Simulation summary

CsHg2TlAs2 [P-3m1] was studied in r2SCAN+rVV10, where its V/N equals 30.8 A^3/atom.
MgNi2RuB2 [P6222] (non-spin-polarized) was studied in r2SCAN, where its V/N equals 10.6 A^3/atom.
Within WC, Li4Zn4PN3 [P-43m] is found to have a V/N of 11.0 A^3/atom.
alpha-Ti [P63/mmc] was studied in PET-MAD-S 1.6 (machine-learned potential), where its V/N equals 17.4 A^3/atom. Experiment gives it a volume of 17.64 Å³/atom (diffraction).